rhombohedral lead scandium antimonate (space group R3) by r²SCAN → density 8.36 g/cm3, formation energy with respect to competing phases 21 meV atom⁻¹, cohesion energy 4.98 eV/atom
trigonal RaAcPtAu3 intermetallic (space group P3m1) by r²SCAN → density 12.35 g/cm3, cohesion energy 4.35 eV/atom, density of states at the Fermi level 0.33 per eV per atom
Na3BiO4 (space group P2/c) by r2SCAN+rVV10 → density 5.56 g/cm3, cohesion energy 3.74 eV/atom
cubic neodymium phosphide (space group Fm-3m) by r2SCAN+rVV10 → density 5.69 g/cm3, formation energy with respect to competing phases -246 meV atom⁻¹, density of states at the Fermi level 0.08 per eV per atom [observed: density = 5.94 g/cm³ (X-ray)]
triclinic FO4RbS (space group P-1) by r2SCAN+rVV10 → density 3.24 g/cm3, formation energy with respect to competing phases 279 meV atom⁻¹, cohesion energy 3.78 eV/atom
BaMo2N4 (space group Pmn21) by r²SCAN → density 4.63 g/cm3, cohesion energy 5.32 eV/atom, density of states at the Fermi level 0.345 per eV per atom
hexagonal titanium chromium phosphide (TiCrP) (space group P-62m) by r²SCAN → density 5.72 g/cm3, formation energy with respect to competing phases -62 meV atom⁻¹, cohesion energy 4.79 eV/atom, density of states at the Fermi level 0.40 per eV per atom
orthorhombic cesium thallium chloride (CsTlCl2) (space group Imma) by r2SCAN+rVV10 → density 5.37 g/cm3, formation energy with respect to competing phases 21 meV atom⁻¹, cohesion energy 3.20 eV/atom
MnUO4 (space group Cmmm) by r2SCAN+U → density 7.54 g/cm3, formation energy with respect to competing phases -19 meV atom⁻¹ [observed: MnUO4 (Imma): density = 7.57 g/cm³ (X-ray density)]
hexagonal rubidium mercury arsenide (RbHgAs) (space group P63/mmc) by HSEsol → density 6.35 g/cm3, formation energy with respect to competing phases -58 meV atom⁻¹
tetragonal Cl4Mg5Na4Se5 (space group I4/mmm) by r²SCAN → density 3.29 g/cm3, formation energy with respect to competing phases 22 meV atom⁻¹, cohesion energy 3.43 eV/atom
defect chalcopyrite cadmium gallium selenide by PBEsol → density 5.329 g/cm3, average nearest-neighbor distance 2.454 angstrom, lattice constant a 5.729 angstrom, c-axis lattice parameter 10.78 angstrom, ⟨d⟩ from the Se site to its 3 NNs 2.495 angstrom [observed: density = 5.32 g/cm³ (defect chalcopyrite), a = 5.743, c = 10.756 Å (structure refinement)]
cubic HfOSe (space group P213) by r²SCAN → density 9.31 g/cm3, formation energy with respect to competing phases 68 meV atom⁻¹, cohesion energy 6.55 eV/atom
rhombohedral potassium magnesium carbonate (space group R-3m) by r2SCAN+rVV10 → density 2.86 g/cm3, formation energy with respect to competing phases -16 meV atom⁻¹, cohesion energy 5.40 eV/atom [observed: density = 2.671 g/cm³ (single crystal)]
triclinic manganese(III) arsenate (space group P-1) by r2SCAN+U → density 4.24 g/cm3, formation energy with respect to competing phases 35 meV atom⁻¹
triclinic F7IrXe (space group P1) by r2SCAN+D4 → density 4.92 g/cm3, formation energy with respect to competing phases 83 meV atom⁻¹
NiAs-type nickel(II) telluride by PBEsol → density 8.748 g/cm3, average nearest-neighbor distance 2.611 angstrom, lattice constant a 3.971 angstrom, c-axis lattice parameter 5.179 angstrom, ⟨d⟩ from the Ni site to its 8 NNs 2.622 angstrom [observed: density = 8.47 g/cm³ (imgreite, calculated from X-ray cell), a = 3.95, c = 5.36 Å (NiAs type)]
cubic cesium yttrium aluminum fluoride (Cs2YAlF6) (space group Fm-3m) by r²SCAN → density 3.95 g/cm3, formation energy with respect to competing phases 358 meV atom⁻¹, cohesion energy 4.61 eV/atom
orthorhombic zirconium cobalt boride (ZrCoB4) (space group Cmmm) by r²SCAN → density 6.13 g/cm3, formation energy with respect to competing phases -10 meV atom⁻¹, cohesion energy 6.50 eV/atom, density of states at the Fermi level 0.32 per eV per atom
LaBN2 (space group Cmc21) by r2SCAN+rVV10 → density 5.54 g/cm3, formation energy with respect to competing phases 63 meV atom⁻¹, cohesion energy 6.59 eV/atom
tetragonal rubidium tetrachloroplatinate (space group P4/mmm) by r2SCAN+rVV10 → density 3.87 g/cm3, formation energy with respect to competing phases 28 meV atom⁻¹, cohesion energy 3.49 eV/atom
cubic perovskite CsYbF3 (space group Pm-3m) by PBE → density 5.92 g/cm3, formation energy with respect to competing phases -15 meV atom⁻¹, cohesion energy 4.47 eV/atom, density of states at the Fermi level 0.51 per eV per atom
tetragonal yttrium ruthenium nitride (Y6Ru2N3) (space group P4/mmm) by r2SCAN+rVV10 → density 6.61 g/cm3, formation energy with respect to competing phases 23 meV atom⁻¹, cohesion energy 6.12 eV/atom, density of states at the Fermi level 0.35 per eV per atom
orthorhombic B4Mn2SiV (space group Pmmm) by PBE → density 5.71 g/cm3, formation energy with respect to competing phases 60 meV atom⁻¹, cohesion energy 5.84 eV/atom, density of states at the Fermi level 0.39 per eV per atom
tetragonal lithium cobalt arsenide (Li2CoAs) (space group P4/nmm) by r²SCAN → density 4.92 g/cm3, cohesion energy 3.06 eV/atom, density of states at the Fermi level 0.425 per eV per atom
rhombohedral magnesium cadmium rhenium nitride (MgCdRe3N6) (space group R3) by r²SCAN → density 10.53 g/cm3, cohesion energy 5.13 eV/atom, density of states at the Fermi level 0.23 per eV per atom
Zr3Mn2Si3 (space group Cmcm) by r²SCAN → density 5.83 g/cm3, formation energy with respect to competing phases 44 meV atom⁻¹, cohesion energy 5.47 eV/atom, density of states at the Fermi level 0.35 per eV per atom
cubic calcium scandium germanate (space group Ia-3d) by r²SCAN → density 4.21 g/cm3, formation energy with respect to competing phases -67 meV atom⁻¹, cohesion energy 5.94 eV/atom
NaLi2YH6 (space group Fm-3m) by PBE → density 2.47 g/cm3, formation energy with respect to competing phases 102 meV atom⁻¹, cohesion energy 2.56 eV/atom
In2BAs3 (space group I-4m2) by PBEsol (remark: doubtful) → density 5.693 g/cm3
Li2CN2 (space group P63/mmc) by r²SCAN → density 1.70 g/cm3, formation energy with respect to competing phases 15 meV atom⁻¹, cohesion energy 4.82 eV/atom [observed: Li2CN2 (tetragonal, I4/mmm): density = 1.51 g/cm³]
orthorhombic Ra3SSe3Sn (space group Cmc21) by r2SCAN+rVV10 → density 6.49 g/cm3, formation energy with respect to competing phases -1 meV atom⁻¹, cohesion energy 4.30 eV/atom